Calculated properties

Experimentally, TaSe2 (2H, P63/mmc) has a density of 8.66 g/cm³. Experimentally, TaSe2 (P63/mmc) has a Sommerfeld coefficient of 4.5 mJ/(mol K²) (with the Fermi surface partly gapped by charge-density waves, from the heat capacity). We ran r2SCAN+rVV10 on the tantalum selenide TaSe2 (space group P6_3mc, #186) and found that its E_above_hull is 31 meV/atom, its cohesive energy per atom is 5.49 eV/atom, its density of states at the Fermi energy is 0.55 per eV per atom, its unrenormalised electronic heat capacity coefficient is 3.87 mJ/(mol K²), its calculated density is 8.40 g/cm³ and its formation energy with SOC is -0.904 eV/atom.

When Y8PTe4Se3 (space group R-3m, #166) is calculated with r2SCAN+rVV10, the E_above_hull is 19 meV/atom, the cohesive energy per atom is 5.35 eV/atom, the density of states at the Fermi energy is 0.37 per eV per atom, the unrenormalised electronic heat capacity coefficient is 14.1 mJ/(mol K²), the calculated density is 5.91 g/cm³ and the formation energy with SOC is -1.823 eV/atom.

We ran r²SCAN on the magnesium cobalt nickel boride Mg2Co5NiB2 (space group P4/mbm, #127) and found that its E_above_hull is 126 meV/atom, its cohesive energy per atom is 4.45 eV/atom, its density of states at the Fermi energy is 0.55 per eV per atom, its unrenormalised electronic heat capacity coefficient is 13.0 mJ/(mol K²) and its calculated density is 6.67 g/cm³.

When Sc2Ti2Ge2C (space group I4/mmm, #139) is calculated with r²SCAN, the E_above_hull is 26 meV/atom, the cohesive energy per atom is 5.58 eV/atom, the density of states at the Fermi energy is 0.52 per eV per atom, the unrenormalised electronic heat capacity coefficient is 8.54 mJ/(mol K²) and the calculated density is 4.80 g/cm³.

We ran r²SCAN on the Ti-Rh-Zn compound Ti11Rh4Zn9 (space group Cmmm, #65) and found that its E_above_hull is 47 meV/atom, its cohesive energy per atom is 4.04 eV/atom, its density of states at the Fermi energy is 0.51 per eV per atom, its unrenormalised electronic heat capacity coefficient is 28.8 mJ/(mol K²) and its calculated density is 6.84 g/cm³.

When Ba6PSe2Cl3 (space group C2/m, #12) is calculated with r2SCAN+rVV10, the E_above_hull is 5 meV/atom, the cohesive energy per atom is 4.41 eV/atom, the density of states at the Fermi energy is 0.34 per eV per atom, the unrenormalised electronic heat capacity coefficient is 9.6 mJ/(mol K²) and the calculated density is 4.59 g/cm³.

We ran r²SCAN on the strontium nickel phosphide SrNiP (space group P6_3/mmc, #194) and found that its E_above_hull is 53 meV/atom, its cohesive energy per atom is 4.23 eV/atom, its density of states at the Fermi energy is 0.68 per eV per atom, its unrenormalised electronic heat capacity coefficient is 4.80 mJ/(mol K²) and its calculated density is 4.95 g/cm³.

When Ir2PdZn9 (space group P4/mmm) is calculated with r²SCAN, the E_above_hull is 35 meV/atom, the cohesive energy per atom is 2.91 eV/atom, the density of states at the Fermi energy is 0.34 per eV per atom, the unrenormalised electronic heat capacity coefficient is 9.7 mJ/(mol K²), the calculated density is 10.91 g/cm³ and the formation energy with SOC is -0.266 eV/atom.

When the calcium platinum germanide CaPt4Ge2 (space group P4_2/mnm, #136) is calculated with r²SCAN, the E_above_hull is 12 meV/atom, the cohesive energy per atom is 5.38 eV/atom, the density of states at the Fermi energy is 0.43 per eV per atom, the unrenormalised electronic heat capacity coefficient is 7.07 mJ/(mol K²), the calculated density is 13.28 g/cm³ and the formation energy with SOC is -0.701 eV/atom.

When CrMo2Se4S2 (space group Pc, #7) is calculated with r2SCAN+rVV10, the E_above_hull is 93 meV/atom, the cohesive energy per atom is 4.36 eV/atom, the density of states at the Fermi energy is 0.20 per eV per atom, the unrenormalised electronic heat capacity coefficient is 4.23 mJ/(mol K²) and the calculated density is 5.93 g/cm³.

When the zirconium lead arsenide Zr5Pb3As (space group P6_3/mcm, #193) is calculated with r²SCAN, the E_above_hull is 0.0 meV/atom, the cohesive energy per atom is 5.08 eV/atom, the density of states at the Fermi energy is 0.44 per eV per atom, the unrenormalised electronic heat capacity coefficient is 9.27 mJ/(mol K²), the calculated density is 9.56 g/cm³ and the formation energy with SOC is -0.668 eV/atom.

When the Ca-Sc-Pt-Zn compound CaScPt2Zn2 (space group P-3m1, #164) is calculated with r²SCAN, the E_above_hull is 76 meV/atom, the cohesive energy per atom is 4.27 eV/atom, the density of states at the Fermi energy is 0.67 per eV per atom, the unrenormalised electronic heat capacity coefficient is 9.54 mJ/(mol K²), the calculated density is 8.74 g/cm³ and the formation energy with SOC is -0.843 eV/atom.

We ran r²SCAN on the holmium copper silicide HoCu2Si2 (space group I4/mmm, #139) and found that its E_above_hull is 0.0 meV/atom, its density of states at the Fermi energy is 0.22 per eV per atom, its unrenormalised electronic heat capacity coefficient is 2.65 mJ/(mol K²) and its calculated density is 7.52 g/cm³.

When Ni15CuSb4 (space group P4/mmm) is calculated with r²SCAN, the E_above_hull is 35 meV/atom, the cohesive energy per atom is 4.26 eV/atom, the density of states at the Fermi energy is 0.52 per eV per atom, the unrenormalised electronic heat capacity coefficient is 24.4 mJ/(mol K²), the calculated density is 9.74 g/cm³ and the formation energy with SOC is -0.064 eV/atom.

We ran r2SCAN+rVV10 on the cesium mercury cadmium bromide Cs3Hg2CdBr9 (space group P-3m1, #164) and found that its E_above_hull is 20 meV/atom, its cohesive energy per atom is 2.50 eV/atom, its density of states at the Fermi energy is 0.05 per eV per atom, its unrenormalised electronic heat capacity coefficient is 1.6 mJ/(mol K²), its calculated density is 5.33 g/cm³ and its formation energy with SOC is -1.265 eV/atom.

When Sc12Ni5Ga (space group Immm) is calculated with r²SCAN, the E_above_hull is 3 meV/atom, the cohesive energy per atom is 4.51 eV/atom, the density of states at the Fermi energy is 0.91 per eV per atom, the unrenormalised electronic heat capacity coefficient is 38.3 mJ/(mol K²) and the calculated density is 4.33 g/cm³.